Calculated properties

Formula	Symmetry	Case	Theory	Result	observed
Cs2RuBr6	Fm-3m	-	r2SCAN+SOC	maximum spin magnetic moment on a single atom 1.482 μ_B; maximum absolute site-resolved orbital moment m_orb 0.306 μ_B	-
TaCrSr2O6	Fm-3m	ferromagnetic	LDA+U	maximum spin magnetic moment on a single atom 2.760 μ_B	-
alpha-bismuth iron oxide	-	+6.75% shear deformation between [1-100] and [0001]	r2SCAN+rVV10	maximum spin magnetic moment on a single atom 3.949 μ_B	unstrained BiFeO3 (rhombohedrally distorted perovskite, R3c): ordered moment 4.11 μB (single crystal, for Fe)
NiAl2S4	C2/m	-	HISS	maximum spin magnetic moment on a single atom 1.617 μ_B	-